crystal; symmetry; system; measured; functional; remark; result
tetragonal CsCo2Bi2 intermetallic; I4/mmm; -; -; r²SCAN; -; atomic volume 26.9 Å^3/atom
orthorhombic nickel monoboride; Cmcm; +2% (001) biaxial strain; -; PET-MAD-S 1.6 (machine-learned potential); without LO-TO splitting; highest-frequency Γ mode without LO–TO splitting 735 cm-1
CdP2SnS6; R-3; sheet, 3 layers; -; rev-vdW-DF2; -; cleaving energy 0.27 J/m2
rhombohedral InRbC2O6; R-3; temperature: 300; -; Boltzmann equation in PET-MAD, on a structure that the potential relaxed and DFT didn't; -; "coherence fraction κ_C/κ_L at 300 K (MLIP, BTE) 13 %; fractional four-phonon scattering rate Γ_4/Γ_tot of heat-carrying phonons at 300 K from the Boltzmann transport equation (BTE) using an ML interatomic potential 26 %; MFP below which phonons contribute 50% of κ_lat at 300 K (ML potential, BTE) 12.9 nm"
rhombohedral Al2BC; R-3m; -; -; r²SCAN; -; atomic volume 11.0 Å^3/atom
monoclinic MgMnO5P; C2/c; -; -; r²SCAN; -; theoretical VBM–CBM gap 0.83 eV
NaLi3I4; Pca21; -; -; r²SCAN+rVV10; -; magnetic moment per atom 0.00 μ_B/atom
tetragonal TaVW2 intermetallic; P4/mmm; -; -; r²SCAN; -; "D(E) averaged from about 0.2 eV below to about 0.2 eV above E_F 0.783 states/eV per atom; mean Fermi speed 5.697 10⁵ m/s; Voigt–Reuss–Hill shear modulus 68.27 GPa; isotropic Young's modulus in the Voigt–Reuss–Hill (VRH) scheme 188.0 GPa; C11 340.9 GPa; C12 229.2 GPa"
orthorhombic Ir2Pd3 intermetallic; Immm; (001) surface, t_film = 13.6 Å; -; GGA-PBE; -; theoretical VBM–CBM gap 0.00 eV
alpha-tungsten carbide; -; at 5 GPa; WC (P-6m2) at ambient pressure: volume = 10.38 Å³/atom (diffraction); GGA-PBEsol; -; atomic volume 10.2 Å^3/atom
AgCuAl2Te4; I-42m; -; -; HSE06+D3; -; magnetic moment per atom 0.00 μ_B/atom
cubic BaLa3Bi4 intermetallic; Pm-3m; -; -; anisotropic Eliashberg theory in PBEsol, with spin-orbit coupling; -; superconducting critical temperature from the anisotropic Eliashberg equations with spin-orbit interaction 0.0 K
tetragonal Sr2GeN2; P4_2/mbc; -; -; r²SCAN; -; "density ρ 4.91 g/cm3; E_hull (compound itself excluded from the hull) -12 meV/atom; cohesive energy (E_coh) 4.23 eV/atom"
rhombohedral Ag2TaNbO6 (silver tantalum niobium oxide); R3; -1% (0001) biaxial strain; -; GGA-PBEsol; -; "hole conductivity effective mass (directional harmonic mean) 1.555 m0; elastic strain energy 1.993 meV/atom; ⟨σ_∥⟩ (tension positive) -2.504 GPa"
monoclinic aluminum niobate; -; -; -; r²SCAN+D4; -; "density ρ 4.35 g/cm3; E_hull (compound itself excluded from the hull) -16 meV/atom"
OsO4; C2/c; -; -; r²SCAN; -; magnetic moment per atom 0.00 μ_B/atom